Within r2SCAN+rVV10, ordered GeSe₀.₇₅S₀.₂₅ (P1̄) is found to have an electron effective mass of 0.28 mₑ.
Au₂AgZn (P4/mmm) was studied in PET-MAD-S 1.6 (machine-learned potential) (remark: without LO-TO splitting), where its highest phonon wavenumber at q = 0 (without LO–TO splitting) equals 166 1/cm.
Within r2SCAN, Y₆CN₂(101̄) surface (C2/m) is found to have a surface formation energy of 1.0 J m-2.
Within r2SCAN, hexagonal FeGe is found to have an a of 4.986 angstrom, a lattice parameter c of 4.111 angstrom, a density of 7.231 g/cc, an average nearest-neighbour interatomic distance of 2.498 angstrom, a shortest bond length from Fe to its first coordination sphere of 2.493 angstrom and a longest Fe bond length in the first coordination shell of 2.509 angstrom. In experiments on it, a = 5.002, c = 4.055 Å.
Cu₂CdSnSe₃Te (Cm) (-1.5% biaxial strain in the (010) plane) was studied in r2SCAN, where its longest Sn bond length in the first coordination shell equals 2.748 angstrom and its (010) out-of-plane strain equals 1.362 %.
Within r2SCAN+rVV10, Cmcm CrB(021) on R-3c Ga2O3(0001) is found to have a d_min (film–substrate) of 1.38 angstrom and an interfacial dipole of 1.22 eV.
SrDy2S4 (Pnma) was studied in HSE06, where its high-frequency relative permittivity equals 5.31, its refr. index equals 2.31, its Δn equals 0.069, its reflectance in the transparent region below the gap equals 0.156 and its electronic dipole polarizability equals 24.2 Å³ per formula unit.
Ba₂RhCuGa₆ (R3̄m) was studied in r2SCAN, where its main component V_zz of the EFG tensor at Cu equals 1.59 ×10²¹ V/m², its EFG asymmetry (Cu) equals 0.00, its magnitude of e²qQ/h at the Cu site equals 8.44 MHz, its maximum copper nuclear quadrupole resonance (NQR) frequency equals 4.22 MHz, its main component V_zz of the EFG tensor at Ga equals -8.42 ×10²¹ V/m² and its EFG asymmetry (Ga) equals 0.35.
chalcopyrite AgGaS₂ (I4̄2d) was studied in r2SCAN, where its main component V_zz of the EFG tensor at S equals -8.23 ×10²¹ V/m², its EFG asymmetry (S) equals 0.87, its magnitude of e²qQ/h at the S site equals 13.8 MHz and its maximum sulfur nuclear quadrupole resonance (NQR) frequency equals 7.73 MHz.
Sr₄Zn₃F₁₄ (P6̄2m) was studied in r2SCAN, where its mean atomic volume equals 13 Å³/atom. Experiment gives Sr4Zn3F14 (Cm) a volume of 13.49 Å³/atom (294 K, diffraction).
YFe2Ge2 (I4/mmm) was studied in r2SCAN, where its optical absorption per unit volume of a small spherical particle in water between 400 and 700 nm equals 18 μm²/μm³ and its optical absorption per unit volume of a small spherical particle in water between 700 and 1350 nm equals 5.6 μm²/μm³.
Within r2SCAN, Mn2CuAl (P4mm) is found to have a Bader volume averaged over Mn sites of 13.6 Å³, a Bader volume averaged over Cu sites of 15.9 Å³ and a Bader volume averaged over Al sites of 10.7 Å³.
Within HSE06, NaYSiO4 (Pnma) is found to have a calculated direct band gap of 6.25 eV.
Within r2SCAN, the (102) surface of CaC2 (P2/m) is found to have a surface formation energy of 0.6 J m-2.
Within r2SCAN+rVV10, Tl₄Br₃F₂ (C2/m) is found to have a main component V_zz of the EFG tensor at F of 2.52 ×10²¹ V/m² and an EFG asymmetry (F) of 0.14.
Within HSE06, Tl₂Ca₂O₅ (Cmc2₁) is found to have a calculated direct band gap of 2.32 eV, a calculated E_gap with SO coupling of 2.07 eV and a calculated spin-orbit-corrected direct band-gap energy of 2.32 eV.